Simulation summary

According to HSE06, a (110)-oriented film of ZrAuZn$_{2}$ (approx. thickness 9 Å, Ga instead of the outermost Zn) has a work function of 4.26 eV.

According to r²SCAN, ordered Zr$_{1.5}$Ti$_{0.5}$MoN$_{3}$ [C2/m] has a volume of 11.3 Å³ per atom.

At the r²SCAN level, weberite-type cadmium pyroantimonate shows a net moment of 0.00 μB per atom.

According to r²SCAN, ErPd2Ge [Pnma] has a shear modulus of 48.1 GPa, a Young's modulus of 129 GPa, a Poisson ratio of 0.34, a density of 10.5 g/cm³, a hydrostatic bulk modulus of 131 GPa and a universal anisotropy index of 0.18.

According to r²SCAN, the XPS V 2p signal of calcium metavanadate (CaV$_{2}$O$_{6}$) [C2/m] (reference: vanadium, in space group 229) has a binding energy from the valence band top of 514.53 eV, a binding energy shift of 2.43 eV, an initial state part of the shift of 0.37 eV and a screening part of the shift of 2.06 eV.

At the r2SCAN+rVV10 level, SiAs$_{2}$Te$_{4}$ [R-3m] shows a plasmonic quality −ε1/ε2 at 633 nm of 0.17, a sunlight absorbed by an opaque piece of 26 %, a daylight through a 10 nm film of 7 %, a width of hyperbolic range of 0.00 eV and a mean interband ε2 from 800 to 2500 nm of 86.

According to r2SCAN+rVV10, LaTeCl [Pnma] has a hole mass (along c) of 0.50 m_e, a hole mass (along b) of 1.1 m_e and a hole mass (along a) of 3.0 m_e.

At the r²SCAN level, Pd$_{4}$Au [Immm] shows an absorption of a small sphere in water (400 to 700 nm) of 18 μm²/μm³ and an absorption of a small sphere in water (700 to 1350 nm) of 3.3 μm²/μm³.

According to r2SCAN+rVV10 with HSE06 band edges, substitutional Cl on the S site in PtP$_{2}$S$_{6}$ [C2] (on the 4c site with fractional coordinates (0.24, -0.0, 0.76)) has a unpaired electrons (charge +1) of 0.00, a unpaired electrons (charge 0) of 1 and a unpaired electrons (charge -1) of 0.00.

At the r2SCAN+rVV10 level, tungstenite (tungsten disulfide) [P6$_{3}$/mmc] shows an electron density of states mass of 1.8 m_e, an effective density of conduction states at 300 K of 6.1e+19 per cm³, a distance to the next conduction band of 0.61 eV, a hole mass of 0.67 m_e, a hole density of states mass of 0.67 m_e and an effective density of valence states at 300 K of 1.4e+19 per cm³. As measured, WS2 (single layer, P63/mmc) has a hole mass of 0.39 m_e (monolayer, film, 300 K, parabolic fit of ARPES bands).

At the r²SCAN level, a self-trapped hole (STH) in ordered In$_{0.5}$Al$_{0.5}$N [Pmc2$_{1}$] (remark: no self-trapped carrier was found) shows a trapping energy of 0.00 eV.

According to r2SCAN shifted to the HSE06 gap with spin–orbit coupling, Ca$_{3}$PbSe$_{4}$ [Cmmm] has a refractive index at long wavelengths of 2.58, an electronic permittivity of 6.67, a refractive index at 589 nm of 2.83, a birefringence at long wavelengths of 0.021, a birefringence at 589 nm of 0.052 and an onset of direct absorption at 1 per μm of 2.58 eV.

At the HSE06 with spin–orbit coupling level, conduction electrons in Ba(PF$_{6}$)F [P-1] shows a Seebeck coefficient at 600 K (doping 1e+18 per cm³) of -518 μV/K, a Seebeck coefficient at 600 K (doping 1e+19 per cm³) of -321 μV/K and a Seebeck coefficient at 600 K (doping 1e+20 per cm³) of -142 μV/K.

At the r2SCAN+rVV10 level, AmScSb [P4/nmm] shows a reflectance (450 nm) of 35 %, a reflectance (550 nm) of 30 %, a reflectance (633 nm) of 34 % and a reflectance (650 nm) of 35 %.

At the r²SCAN level, TlBi$_{2}$PuO$_{8}$ [C2/m] shows a volume of 15.9 Å³ per atom.

According to r2SCAN+rVV10, a-(HfO$_{2}$)$_{0.87}$(ZrO$_{2}$)$_{0.13}$ (remark: a learned potential made the glass; this method failed its lab check; its conductivities tend to be low) has a Allen-Feldman thermal conductivity (100 K) of 0.417 W/(m K), a Allen-Feldman thermal conductivity (150 K) of 0.582 W/(m K), a Allen-Feldman thermal conductivity (200 K) of 0.709 W/(m K), a Allen-Feldman thermal conductivity (250 K) of 0.801 W/(m K), a Allen-Feldman thermal conductivity (400 K) of 0.951 W/(m K) and a Allen-Feldman thermal conductivity (500 K) of 0.997 W/(m K).

According to HSE06, the (010) surface of Ba2AuN2 [C2/c] (4.3 Å film) has a surface electron affinity of 1.47 eV.

According to r2SCAN+rVV10, BaCuVTe$_{3}$ [Cmcm] has a plasma frequency of 1.16 eV, a rms Fermi velocity of 1.62 ×10⁵ m/s, a resistivity times mean free path of 81.9 ×10⁻¹⁶ Ω m², a lowest plasma frequency of 0.65 eV, a highest plasma frequency of 1.38 eV and a resistivity times mean free path along best axis of 54.8 ×10⁻¹⁶ Ω m².

At the r²SCAN level, YMn4Ga4Al4 [I4/mmm] shows a quadrupole coupling size (Al) of 10.9 MHz and a highest NQR line (Al) of 2.94 MHz.

At the vdW-DF-cx level, InZn$_{2}$ [C2/m] shows a volume of 18.2 Å³ per atom.

At the r²SCAN level, CaNi2Si [P63/mmc] shows a vibrational free energy (50 K) of 38 meV/atom, a vibrational free energy (100 K) of 35 meV/atom, a vibrational free energy (200 K) of 20 meV/atom, a vibrational free energy (298 K) of -5 meV/atom, a vibrational free energy (600 K) of -124 meV/atom and a vibrational free energy (1000 K) of -341 meV/atom.

According to r²SCAN, Ni$_{3}$RhGa$_{4}$ [R3] has an elastic constant (C11) of 240 GPa, an elastic constant (C12) of 126 GPa, an elastic constant (C13) of 139 GPa, an elastic constant (C33) of 237 GPa, an elastic constant (C44) of 57.6 GPa and an elastic constant (C14) of 2.1 GPa.

At the DD-RSH-CAM level, substitutional Ga on the C site in Si$_{2}$(CN$_{2}$)N$_{2}$ [Aea2] shows a zero phonon line (electron capture at charge 0) of 4.72 eV, a relaxation energy (electron capture at charge 0) of 0.95 eV, a mean phonon energy (electron capture at charge 0) of 88 meV, a lower bound on the Huang Rhys factor (electron capture at charge 0) of 10.7, a classical barrier to nonradiative capture (electron capture at charge 0) of 3.75 eV and an emission peak if radiative (electron capture at charge 0) of 3.77 eV.

According to r2SCAN and r2SCAN+rVV10, potassium tetraselenoantimonate (K$_{3}$SbSe$_{4}$) [R3c] has a static permittivity of 7.4.